Cu2LaCa (Amm2) by DFT-r2SCAN => elastic constant (C11) 64.1 GPa, elastic constant (C12) 44.0 GPa, elastic constant (C13) 43.8 GPa, elastic constant (C22) 56.7 GPa, elastic constant (C23) 30.8 GPa, elastic constant (C33) 50.7 GPa
Mg2Si2AsP3 (30-1) (C2), P termination above Mg2Si2AsP by DFT-r2SCAN => outer atoms move out from slab middle (P) 0.20 Å
SmNaS2 (R-3m), negative charge carriers (e⁻) by DFT-HSE06 => Seebeck coefficient at 300 K (doping 1e+18 per cm³) -526 μV/K, Seebeck coefficient at 300 K (doping 1e+19 per cm³) -330 μV/K, Seebeck coefficient at 300 K (doping 1e+20 per cm³) -149 μV/K, Seebeck coefficient at 300 K (doping 1e+21 per cm³) -40 μV/K
amorphous Ni-Ta-Si alloy (29 at.% Ta and 10 at.% Si, balance Ni) by DFT-r2SCAN (remark: a learned potential made the glass) => harmonic heat capacity (500 K) 0.266 J/(g K), harmonic heat capacity (600 K) 0.268 J/(g K)
Ge3N4 (10-10)/BaSnO3 (110) heterointerface by r²SCAN+rVV10 with HSE06 band edges => valence offset (film less substrate) 2.36 eV, conduction offset (film less substrate) 3.60 eV
amorphous Ni50Ti28N22 by DFT-r2SCAN (remark: a learned potential made the glass; the alloy has partly unmixed; some cells are partly ordered; this method failed its lab check) => total thermal conductivity (600 K) 8.16 W/(m K)
Ruddlesden-Popper distrontium titanate, substitutional Gd on the Sr site, site fraction 1/10 by r²SCANh (remark: doubtful) => net spin moment of the cell 6.5 μB, largest spin moment on one atom 6.944 μB
CdSn3Te4 (Cmmm) by DFT-r2SCAN => elastic Debye temperature 196.7 K
Ag2W2NbTa3 (Pmm2), at 12 GPa by MVS => density of states within about 0.2 eV of the Fermi level 0.765 states/eV per atom
Cs4EuSn3Se9 (R3) by r²SCAN+rVV10 => mean Bader charge (Cs) 0.80 e, mean Bader charge (Eu) 1.52 e, mean Bader charge (Sn) 1.24 e, mean Bader charge (Se) -0.94 e
La3PS2 (Immm) by DFT-PBEsol => volume 25.2 Å³ per atom
SrZnO2 (R-3m), -2% biaxial strain in the (10-10) plane by DFT-r2SCAN => volume 18.4 Å³ per atom [observed: unstrained SrZnO2 (Pnma): volume 13.90 Å³/atom (diffraction)]
SnNi6Si (P4/mmm) by DFT-r2SCAN => plasma frequency 1.96 eV, rms Fermi velocity 1.87 ×10⁵ m/s, resistivity times mean free path 29.0 ×10⁻¹⁶ Ω m², lowest plasma frequency 1.94 eV, highest plasma frequency 2.01 eV, resistivity times mean free path along best axis 25.6 ×10⁻¹⁶ Ω m²
Ru2AlSn (P4/mmm) by DFT-r2SCAN => unscreened plasma energy of free electrons 6.03 eV, least unscreened plasma energy over polarisations 5.89 eV, lowest plasmon 1.45 eV, width of clear window above plasmon 0.00 eV, sunlight absorbed by an opaque piece 47 %, daylight through a 10 nm film 31 %
Nb2Mg4O9 (P-3c1) by harmonic phonons in HSE06 (as a correction to r²SCAN's) => mean phonon frequency by HSE06 392 cm⁻¹, zero-point energy by HSE06 73.0 meV per atom, lowest phonon among the waves that double the cell (negative if imaginary) by HSE06 47 cm⁻¹, top of the phonon spectrum by HSE06 825 cm⁻¹, root-mean-square displacement of O along one axis at 0 K by HSE06 0.0533 Å, mean force constant of O by HSE06 227 N/m
amorphous Bi67W33 oxide by r²SCAN+rVV10 (remark: a learned potential made the glass; the cells have voids) => Cahill-Pohl minimum thermal conductivity at 300 K 0.45 W/(m K), Cahill-Pohl minimum thermal conductivity at high temperature 0.46 W/(m K), longitudinal speed of sound 2.64 km/s, transverse speed of sound 1.44 km/s